Calculated properties

crystal & symmetry & method & remark & result & lab value \\
\hline
C₈H₁₈N₂NiO₆ & P2₁ & r²SCAN+rVV10 & - & mean Bader basin volume (N) 10.3 Å³; mean Bader basin volume (H) 4.8 Å³; mean Bader basin volume (Ni) 9.2 Å³; mean Bader basin volume (C) 7.1 Å³; mean Bader basin volume (O) 16.2 Å³ & - \\
Rb₃EuV₂O₈ & P3̄m1 & DFT (r2SCAN) & - & energy above hull 0.0 meV/atom; cohesive energy 5.26 eV/atom; density 4.24 g/cm³ & - \\
UCo₂ & Fd3̄m & DFT (r2SCAN) & - & nearest neighbours (Co–Co) 2.43 Å; nearest neighbours (U–Co) 2.85 Å & - \\
Pmmn RuB2(001) on P42/mnm SnO2(101) & - & r²SCAN+rVV10 & this method failed a lab check: work of separation & work of separation 2.20 J/m² & - \\
TiVN & P4/nmm & DFT (r2SCAN) & - & nearest neighbours (V–N) 1.95 Å; nearest neighbours (Ti–N) 2.05 Å & - \\
Zn₄P₂IBr & I4̄ & PET-OMAD-S (machine-learned potential) & - & volume 23.9 Å³/atom & - \\
orthorhombic MnP & Pnma & DFT (r2SCAN) & - & shear modulus 116 GPa; Young's modulus 254 GPa; Poisson ratio 0.10; density 5.78 g/cm³; hydrostatic bulk modulus 104 GPa; universal anisotropy index 0.23 & density 5.71 g/cm³, bulk modulus 116 GPa (MnP-type orthorhombic, high-pressure diffraction) \\
Cs2Pb2S3 & P21/c & hybrid DFT (HSE06) & - & computed band gap 1.65 eV & - \\
NbNiAs & Pnma & DFT (r2SCAN) & - & elastic constant (C44) 94.0 GPa; elastic constant (C55) 74.9 GPa; elastic constant (C66) 86.7 GPa & - \\
Ag₂CoCr₂S₆ & C2/m & DFT (r2SCAN) & - & magnetic moment 0.45 μB/atom & - \\
WNiPt₃ & C2/c & DFT (r2SCAN) & - & elastic constant (C11) 479 GPa; elastic constant (C12) 214 GPa; elastic constant (C13) 189 GPa; elastic constant (C22) 427 GPa; elastic constant (C23) 174 GPa; elastic constant (C33) 508 GPa & - \\
Y₁₁ThTa₃TcO₂₈ & P1 & hybrid DFT (HSE06) & - & computed band gap 3.67 eV & - \\